First-principles data

With DD-RSH-CAM, we obtain for a Sn atom occupying a Bi lattice site in orthorhombic perovskite BiInO₃ (space group Pna2₁, orthorhombic) a transition level above valence band (+1/-1) of 2.68 eV and a transition level below conduction band (+1/-1) of 2.12 eV. With Boltzmann transport at a constant relaxation time (r2SCAN's bands fitted to HSE06's, with spin-orbit coupling), we obtain for BaAg₂GeTe₄ (space group I222, orthorhombic) a Seebeck coefficient with 10²⁰ electrons per cm³ at 300 K from the bands alone of -79 μV/K, a conductivity mass with 10²⁰ holes per cm³ at 300 K of 0.40 mₑ, a Seebeck coefficient with 10²⁰ holes per cm³ at 300 K from the bands alone of 69 μV/K, a ratio of the best axis's peak power factor with electrons at 300 K to the worst axis's at that doping of 1.7, a ratio of the best axis's peak power factor with holes at 300 K to the worst axis's at that doping of 5.2 and a complexity factor with 10²⁰ electrons per cm³ at 300 K of 1.7. With r2SCAN+SOC, we obtain for LaNiI (space group P3̄m1, trigonal) a valence spin splitting of 0.00 meV, a valence spin splitting coefficient α of 0.00 eV Å, a conduction spin splitting of 0.00 meV and a conduction spin splitting coefficient α of 0.00 eV Å. With HSE06+D3, we obtain for WBSe₃ (space group R3m, rhombohedral) a volume of 17.6 Å³/atom. With MACE-MPA-0 (machine-learned potential), we obtain for Sr2Cu2CdO2S2 (space group I4/mmm) a shear modulus (Hill average) of 30.33 GPa, a Young's modulus (Hill average) of 78.62 GPa, an elastic constant C11 of 138.8 GPa, an elastic constant C12 of 72.41 GPa, an elastic constant C13 of 33.75 GPa and an elastic constant C33 of 71.49 GPa. Calculations on MgMnPt₂ (space group I4/mmm, tetragonal) with r2SCAN meta-GGA yield a nearest neighbours (Mg–Pt) of 2.72 Å and a nearest neighbours (Mn–Pt) of 2.72 Å. Calculations on Ruddlesden-Popper Ba₂ZrS₄ with optB86b-vdW yield a lattice constant a of 4.947 Å and a lattice constant c of 15.711 Å. Measurements on it find a = 4.854, c = 15.911 Å (single crystal, 100 K, single-crystal X-ray diffraction). With r2SCAN meta-GGA, we obtain for Lu₂Ni₁₇ (space group P6₃/mmc, hexagonal) a mean Bader charge (Lu) of 1.72 e and a mean Bader charge (Ni) of -0.20 e. With r2SCAN+rVV10, we obtain for the Na₂PtO₂(001)/Ag₂O(100) interface a shortest distance across of 2.21 Å and an interface dipole of -1.42 eV. With r2SCAN+rVV10, we obtain for SOBr2 (space group Pca21) a mean electron effective mass of 5.10 m_e. Calculations on a neutral Sb vacancy in Bi3SbTe6 (space group R-3m) (Sb-rich) with r2SCAN+rVV10 yield a unrelaxed formation energy of 1.96 eV. Calculations on Sc₆Ru₅Si (space group Cmmm, orthorhombic) with r2SCAN meta-GGA yield a permittivity at 633 nm (ε1) of 0.67 and a permittivity at 633 nm (ε2) of 15. With r2SCAN meta-GGA, we obtain for Cd4SeTe3 (space group Pm) a volume of 33.6 Å³/atom. Calculations on CsPaF6 (space group R-3) with r2SCAN meta-GGA yield a mean on site force constant (Cs) of 31 N/m, a mean on site force constant (Pa) of 602 N/m and a mean on site force constant (F) of 103 N/m. With r2SCAN meta-GGA, we obtain for ZrIr₄Sn₆ (space group I4̄2m, tetragonal) a states at the Fermi level of 0.35 per eV per atom. With r2SCAN meta-GGA, we obtain for Ca2Si9B36C (space group Cm) a rms displacement along one axis at 298 K (Ca) of 0.075 Å, a rms displacement along one axis at 298 K (Si) of 0.061 Å, a rms displacement along one axis at 298 K (B) of 0.062 Å and a rms displacement along one axis at 298 K (C) of 0.057 Å. With r2SCAN meta-GGA, we obtain for Os-189 Moessbauer spectrometry of Y₃Os (space group Pnma, orthorhombic) an isomer shift against a source of ¹⁸⁹Ir (Os) of -2.23 mm/s. Calculations on LaSc₃As₄Se₄ (space group Pm, monoclinic) ((010) biaxial strain, ε = +2.25%) with r2SCAN meta-GGA yield a calculated band gap of 0.20 eV. With r2SCAN+rVV10, we obtain for BiCuS₂ (space group R3̄m, rhombohedral) a mean Bader basin volume (Bi) of 22.1 Å³, a mean Bader basin volume (Cu) of 25.3 Å³ and a mean Bader basin volume (S) of 29.7 Å³. Calculations on Ti₂CoAl₃ (space group P4/mmm, tetragonal) (same cell size and shape as Mn₂CoAl₃) with HISS yield a lowest optical phonon at the zone centre (negative if imaginary) of 152.0 cm⁻¹. With r2SCAN meta-GGA, we obtain for Ta₂WMn (space group Pmma, orthorhombic) a mean Bader charge (Ta) of 0.71 e, a mean Bader charge (W) of -0.79 e and a mean Bader charge (Mn) of -0.64 e. Calculations on Rh2CoSb (space group I4/mmm) with r2SCAN meta-GGA yield a net magnetic moment of 0.55 μB/atom. When it is measured, the saturation moment per atom is 0.65 μB (tetragonal D0_22 Heusler, single crystal, 2 K, magnetometry). With r2SCAN+rVV10, we obtain for the K(111)/GeSb₂Te₄(0001) interface (remark: this method failed a lab check: work of separation) a work of separation of 0.68 J/m². With r2SCAN+SOC, we obtain for Co₅RhGa₆ (space group Cmmm, orthorhombic) an orbital moments (spins along a, Rh) of 0.001 μB and an orbital moments (spins along b, Rh) of 0.002 μB. Calculations on AuCu2SiS4 (space group I-42m) with DFT (PBEsol) (remark: without LO-TO splitting) yield a highest zone-center phonon frequency of 498 cm-1. Calculations on Ba₂ScSbO₆ (space group Fm3̄m, cubic) with r2SCAN meta-GGA yield a bulk modulus of 154 GPa. With rev-vdW-DF2, we obtain for Zn₅S₄Te (space group R3m, rhombohedral) (1.5 GPa) (remark: doubtful: the gap is so narrow that the bands may be crossed or inverted) a calculated smallest direct gap of 0.138 eV. Calculations on ZrTi₂H₄ (space group Fd3̄m, cubic) with r2SCAN meta-GGA yield a mean Bader basin volume (Zr) of 17.7 Å³, a mean Bader basin volume (Ti) of 11.2 Å³ and a mean Bader basin volume (H) of 6.8 Å³. With HSE06 hybrid DFT, we obtain for interstitial H in a-Y₂O₃ (remark: this method missed its lab check; a learned potential made the glass) a standard deviation over sites of the vertical level above valence band (charge 0 to +1) of 0.35 eV and a standard deviation over sites of the vertical level above valence band (charge -1 to 0) of 0.08 eV. With r2SCAN meta-GGA, we obtain for Ta₅WMn₄ (space group P4/mmm, tetragonal) a mean Bader basin volume (Ta) of 14.6 Å³, a mean Bader basin volume (W) of 18.2 Å³ and a mean Bader basin volume (Mn) of 14.0 Å³. With r2SCAN meta-GGA, we obtain for Co3Ni2Cu2 (space group R3m) a calculated band gap of 0.00 eV. With HSE06 hybrid DFT, we obtain for a C atom occupying an As lattice site in MgCdSn₂As₄ (space group I4̄, tetragonal) a transition level above valence band (0/-1) of 0.02 eV and a transition level below conduction band (0/-1) of 0.82 eV.